Computed values

At the G0W0 from r2SCAN level, MgTe in F-43m shows an electrons' onset of fast impact ionisation by G0W0 of 7.14 eV, a theoretical band gap by G0W0, as the ionisation rates use it of 4.09 eV, a holes' onset of fast impact ionisation by G0W0 of 9.7 eV and a lifetime of electrons 15 eV above the conduction bottom by G0W0 of 0.50 fs. When MgTe (F-43m) is measured, the band gap is 3.5 eV (quoted in the Experimental column of Table 1).